DFT results

* eta-carbide-type Zr4Pd2O: DFT-r2SCAN calculated band gap 0.00 eV; vs experimental value: band gap = 0 eV (a metal, no gap)
* HfZr2S2Se4 in P3m1, trigonal: HSE06+D3(BJ) calculated band gap 0.80 eV